DFT results

Q: What does r2SCAN give for ScHfN2 [R-3m]?
A: The density is 9.10 g/cm³, the cohesive energy is 7.10 eV/atom and the states at Fermi level is 0.22 per eV per atom.

Q: What does r2SCAN give for a (20$\bar{2}$1) slab of ω-titanium?
A: The surface energy is 2.1 J/m².
When Ti (P63/mmc) is measured, the mean surface energy is 1.7 J/m².

Task: estimate the an optimally tuned hybrid (PBE-based) result for rhombohedral LuAgSe$_2$ [R$\bar{3}$m, No. 166].
Answer: tuned share of exact exchange at short range 31.0 % and spread of the Wannier function that it's tuned on 2.65 Å²

Q: What does PBEsol give for cubic potassium tantalate (+1.2% isotropic strain within the (001) plane)?
A: The lowest optical phonon at the zone centre (negative if imaginary) is -116.9 cm⁻¹.

Q: What does r2SCAN give for CdTe grown in a hydrogen ambient (10^0 bar, 800 °C, anion share 0.2) with P at a doping level of 10^16.65 cm⁻³?
A: The log10 of the holes per cm³ is 17.00, the acceptor level is 0.0498 eV, the log10 of the compensating charge per cm³ is 14.48 and the supersaturation is -1.05 eV.

Q: What does PBEsol give for β1-Cu$_3$Al (under 10 GPa pressure)?
A: The volume is 11 Å³ per atom.

Q: What does r2SCAN, at 300 K with vibrations give for hexagonal Tm$_2$NiAs$_2$ [P6$_3$/mmc, No. 194]?
A: The volume at 300 K with vibrations by r2SCAN is 19.81 Å³ per atom.
Experiment gives it a volume of 19.85 Å³/atom (diffraction).

Q: What does PET-OMAD-S (machine-learned potential) give for gallium nitride?
A: The mean lattice thermal conductivity at 300 K is 205.1 W/(m K), the lattice thermal conductivity across the c axis at 300 K is 207.8 W/(m K), the lattice thermal conductivity along the c axis at 300 K is 199.5 W/(m K) and the mean lattice thermal conductivity at 300 K with a single isotope of each element is 270.0 W/(m K).
Measurements on GaN (P63mc) find a thermal conductivity of 2 W/(cm K) (approximate), a thermal conductivity of 200 W/(m K) (single crystal, 1e+18 carriers per cm³, in the basal plane, 298 K, n-type, laser flash) and a thermal conductivity of 200 W/(m K) (along c).

Task: estimate the r2SCAN result for tetragonal K$_2$MnSiSe$_4$ [I$\bar{4}$2m, No. 121].
Answer: volume 27 Å³ per atom

Task: estimate the r2SCAN+rVV10 result for NaBeN [Pnma].
Answer: density 2.18 g/cm³, energy above competing phases 18 meV/atom and cohesive energy 4.03 eV/atom

Task: estimate the r2SCAN result for Mg2WRe2O12 [P21/c].
Answer: density 4.61 g/cm³, energy above competing phases 29 meV/atom and cohesive energy 5.80 eV/atom

Q: What does optB86b-vdW give for monoclinic Cs$_5$TlTe$_2$S [Pm, No. 6]?
A: The volume is 44 Å³ per atom.

Task: estimate the r2SCANh result for trigonal CaMg$_2$Bi$_2$ [P$\bar{3}$m1, No. 164].
Answer: net magnetic moment 0.0 μB per atom

Task: estimate the HSE06 result for PbCd5Ti7O20 [P1].
Answer: calculated band gap 3.0 eV

Q: What does r2SCAN give for monoclinic Li$_9$Cr$_2$N$_7$ [C2, No. 5]?
A: The density is 2.55 g/cm³ and the cohesive energy is 3.70 eV/atom.

Q: What does PBEsol give for tetragonal B$_2$NP [I$\bar{4}$2d, No. 122] (+1.5% isotropic strain within the (110) plane)?
A: The bulk modulus is 219 GPa.